Benchmark for gamma TiAl

Formation energy: calculated: LDA -0.449 eV/atom; RPBE -0.399 eV/atom; HSE06 -0.458 eV/atom; PBEsol -0.413 eV/atom; RPA@r2SCAN -0.412 eV/atom; vdW-DF2 -0.406 eV/atom; r2SCAN+SOC -0.454 eV/atom; PBE -0.409 eV/atom; PW91 -0.415 eV/atom; r2SCAN -0.445 eV/atom; MS2 -0.427 eV/atom; rVV10 -0.404 eV/atom; r2SCAN+D3 -0.446 eV/atom; HSE06+D3 -0.489 eV/atom | expt.: -72.7 kJ/mol, or -0.377 eV per atom (formation enthalpy)